Calculated properties

- AlB2-type ZrB2 in P6/mmm: PBEsol average linear CTE at 300 K 4.655 ×10⁻⁶ K⁻¹, thermodynamic Grüneisen parameter γth at 300 K 1.325, molar heat capacity at constant pressure and 300 K 48.18 J/(mol K), entropy at 298.15 K 34.92 J/(mol K); vs lab value: linear thermal expansion coefficient 6.83 10⁻⁶/K (C32), heat capacity 11.53 cal/(mol K) (single crystal, 298.15 K), standard entropy 35.94 J/(mol K) (single crystal, 298.15 K, adiabatic calorimetry)
- bcc Mo: PBEsol average linear CTE at 300 K 5.010 ×10⁻⁶ K⁻¹, thermodynamic Grüneisen parameter γth at 300 K 1.651, molar heat capacity at constant pressure and 300 K 23.78 J/(mol K), entropy at 298.15 K 28.79 J/(mol K); vs lab value: linear thermal expansion coefficient 4.9 10⁻⁶/K (fiber), Grüneisen parameter 1.45 (295 K, from tabulated expansion), heat capacity 24.1 J/(mol K), standard entropy 6.83 cal/(mol K) (298 K, low-temperature calorimetry)
- ordered InSb₀.₅As₀.₅ in P-4m2, #115: PBEsol average linear CTE at 300 K 5.322 ×10⁻⁶ K⁻¹, thermodynamic Grüneisen parameter γth at 300 K 0.606, molar heat capacity at constant pressure and 300 K 48.16 J/(mol K), entropy at 298.15 K 84.02 J/(mol K)
- AgAlTe2 in I-42d: PBEsol average linear CTE at 300 K 5.448 ×10⁻⁶ K⁻¹, thermodynamic Grüneisen parameter γth at 300 K 0.624, molar heat capacity at constant pressure and 300 K 94.68 J/(mol K), entropy at 298.15 K 166.28 J/(mol K)
- NaCl-type SrSe: LDA average linear CTE at 300 K 13.27 ×10⁻⁶ K⁻¹, thermodynamic Grüneisen parameter γth at 300 K 1.429, molar heat capacity at constant pressure and 300 K 49.20 J/(mol K), entropy at 298.15 K 79.46 J/(mol K)
- zinc-blende BAs, P = 6 GPa: PBE average linear CTE at 300 K 3.421 ×10⁻⁶ K⁻¹, thermodynamic Grüneisen parameter γth at 300 K 0.768, molar heat capacity at constant pressure and 300 K 33.82 J/(mol K), entropy at 298.15 K 30.92 J/(mol K); vs lab value: BAs (F-43m) at ambient pressure: heat capacity 34.99 J/(mol K) (298 K), standard entropy 31.5 J/(mol K) (298 K); BAs (cubic, F-43m) at ambient pressure: linear thermal expansion coefficient 3.85 10⁻⁶/K (X-ray diffraction), Grüneisen parameter 0.82
- rock-salt CaSe in Fm-3m, #225: PBE average linear CTE at 300 K 15.82 ×10⁻⁶ K⁻¹, thermodynamic Grüneisen parameter γth at 300 K 1.518, molar heat capacity at constant pressure and 300 K 48.80 J/(mol K), entropy at 298.15 K 71.92 J/(mol K); vs lab value: heat capacity 48.1 J/(mol K) (B1, 298.15 K), standard entropy 67 J/(mol K) (single crystal, 298 K)
- 3C-GaP: PBEsol average linear CTE at 300 K 4.886 ×10⁻⁶ K⁻¹, thermodynamic Grüneisen parameter γth at 300 K 0.690, molar heat capacity at constant pressure and 300 K 43.74 J/(mol K), entropy at 298.15 K 52.58 J/(mol K); vs lab value: linear thermal expansion coefficient 5.3 10⁻⁶/K (cubic), Grüneisen parameter 0.76 (high-temperature value, thermal expansion), heat capacity 43.8 J/(mol K) (298 K), standard entropy 52.3 J/(mol K) (cubic, 298 K)
- ordered K₀.₂₅Na₀.₇₅Cl in Pm-3m, #221: PBE average linear CTE at 300 K 48.10 ×10⁻⁶ K⁻¹, thermodynamic Grüneisen parameter γth at 300 K 1.983, molar heat capacity at constant pressure and 300 K 52.48 J/(mol K), entropy at 298.15 K 81.64 J/(mol K)
- KI in Fm-3m: PBEsol average linear CTE at 300 K 40.12 ×10⁻⁶ K⁻¹, thermodynamic Grüneisen parameter γth at 300 K 1.591, molar heat capacity at constant pressure and 300 K 52.08 J/(mol K), entropy at 298.15 K 106.02 J/(mol K); vs lab value: linear thermal expansion coefficient 43 10⁻⁶/K (rock-salt), Grüneisen parameter 1.54 (NaCl structure, from thermal data), heat capacity 52.93 J/(mol K) (298 K), standard entropy 106.3 J/(mol K) (298.15 K, evaluated compilation)
- beta′-MgAg: PET-OMAD-S (machine-learned potential) average linear CTE at 300 K 23.12 ×10⁻⁶ K⁻¹, thermodynamic Grüneisen parameter γth at 300 K 2.091, molar heat capacity at constant pressure and 300 K 49.32 J/(mol K), entropy at 298.15 K 74.64 J/(mol K); vs lab value: linear thermal expansion coefficient 21 10⁻⁶/K (293 K), heat capacity 48.8 J/(mol K) (290 to 373 K)